Computed values

* Pu5Ga3 (I4/mcm, #140): r2SCAN ΔHf -0.38 eV atom⁻¹
* Na3LaPa2Te6 (C2/m, #12): r²SCAN+rVV10 ΔHf -1.24 eV atom⁻¹
* Ba2CeCdO5 (Ima2): r2SCAN ΔHf -2.78 eV atom⁻¹
* BaMnTaO5 (P-1): r²SCAN+U ΔHf -2.94 eV atom⁻¹
* InGaAl2Sb4 (I-4): PBEsol ΔHf -0.10 eV atom⁻¹
* Hf2PdAg3 (P4mm, #99): r2SCAN ΔHf -0.24 eV atom⁻¹
* CoPtFe5 (R3m, #160): MACE-MPA-0 (machine-learned potential) ΔHf 0.07 eV atom⁻¹
* NaSrTiNbO6 (F-43m, #216): HSE06 ΔHf -2.97 eV atom⁻¹
* copper(II) hydrogen phosphate (R-3, #148): r²SCAN+U ΔHf -1.75 eV atom⁻¹
* BaEr2CuO5 (Pnma): revPBE ΔHf -2.55 eV atom⁻¹
* YScGe2O7 (C2, #5): r2SCAN ΔHf -2.81 eV atom⁻¹
* TlPF6 (P63/mmc): r²SCAN+rVV10 ΔHf -2.74 eV atom⁻¹
* Fe4Os (I4/mmm, #139): r2SCAN ΔHf 0.03 eV atom⁻¹
* NbRuCu (I4mm, #107): HSE06 (remark: doubtful: it includes the strain energy of another functional's geometry) ΔHf -0.20 eV atom⁻¹
* Au3BiSb (P-1): r2SCAN ΔHf 0.08 eV atom⁻¹
* La2CdRhO6 (P21/c, #14): r2SCAN ΔHf -2.41 eV atom⁻¹
* ZrSe2I2 (C2/m, #12): optB88-vdW (remark: doubtful: it includes the strain energy of another functional's geometry) ΔHf -1.12 eV atom⁻¹
* Pt4Sb3As (P-6m2, #187): r2SCAN ΔHf -0.37 eV atom⁻¹
* NiCu2 (Cmcm, #63): r²SCAN-L ΔHf 0.03 eV atom⁻¹
* La6Si7Br3 (Pmmn, #59): r2SCAN ΔHf -1.21 eV atom⁻¹
* CsScCl2F2 (P4/mmm): r²SCAN+rVV10 ΔHf -3.27 eV atom⁻¹
* YPd2In (Fm-3m, #225): HSE06 ΔHf -1.01 eV atom⁻¹
* Ti2In (Cmcm, #63): r2SCAN ΔHf -0.21 eV atom⁻¹
* TaMo3S4Se4 (P3m1, #156): LDA (remark: doubtful: it includes the strain energy of another functional's geometry) ΔHf -0.86 eV atom⁻¹
* Co2NiPt (Pmma, #51): r2SCAN ΔHf -0.07 eV atom⁻¹
* Ba2SbI (R-3m, #166): HSEsol ΔHf -1.61 eV atom⁻¹
* cooperite (platinum monosulfide): r²SCAN+rVV10, corrected for spin-orbit coupling ΔHf -0.49 eV atom⁻¹; vs experiment: formation enthalpy = -81.6 kJ/mol (cooperite)
* fluorite-type platinum dialuminide: r2SCAN ΔHf -0.97 eV atom⁻¹; vs experiment: formation enthalpy = -252 kJ/mol (quoted from the de Boer and Pretorius compilations)
* Cs2KMoBrCl5 (I4mm): LDA (remark: doubtful: it includes the strain energy of another functional's geometry) ΔHf -1.67 eV atom⁻¹
* Ta4CuGa (I422): HSE06 ΔHf -0.14 eV atom⁻¹
* Mn2O(BO3) (P21/c, #14): r²SCAN+U ΔHf -2.31 eV atom⁻¹
* CsPbTlBr6 (P312, #149): SevenNet-0 (machine-learned potential) ΔHf -1.09 eV atom⁻¹